Calculated properties

Q: What does DFT (r2SCAN) give for Sr₂PdSi₂ (C2/m, No. 12)?
A: The Fermi-level DOS projected onto Sr 4d orbitals (per eV per Sr atom) is 0.40, the Fermi-level DOS projected onto Pd 4d orbitals (per eV per Pd atom) is 0.26 and the Fermi-level DOS projected onto Si 3p orbitals (per eV per Si atom) is 0.68.

Q: What does r2SCAN+rVV10 give for NaSrP (P-62m, No. 189)?
A: The bulk modulus (K) is 42.2 GPa.

Q: What does DFT (r2SCAN) give for K₂C₂O₄ (Pbam, No. 55) (remark: without LO-TO splitting)?
A: The ω_max(Γ) is 1664 cm-1.

Task: estimate the r2SCAN+U result for La2Cu2O5 (Pbam).
Answer: mean atomic volume 12.5 Å³ per atom
As measured, it has a volume of 12.44 Å³/atom (10 K, diffraction).

Q: What does DFT (r2SCAN) give for Y₃Pt₂Zn₄ (C2/m, No. 12)?
A: The ρλ along the worst axis is 18.1 ×10⁻¹⁶ Ω m².

Task: estimate the DFT (r2SCAN) result for ZrPtGe (Pnma, No. 62).
Answer: modulus of rigidity 89 GPa and E-modulus 229 GPa

Q: What does DFT (r2SCAN) give for NaDyS2 (R-3m)?
A: The K/G is 1.48, the longitudinal elastic wave velocity (vl) is 4.56 km s⁻¹, the speed of sound (transverse waves) is 2.72 km s⁻¹, the average sound velocity is 3.01 km s⁻¹, the Debye temperature (ΘD) is 317 K and the minimum lattice thermal conductivity is 0.70 W/mK.

Q: What does DFT (r2SCAN) give for CaLaMg (I4mm, No. 107)?
A: The ρλ along the worst axis is 53.4 ×10⁻¹⁶ Ω m².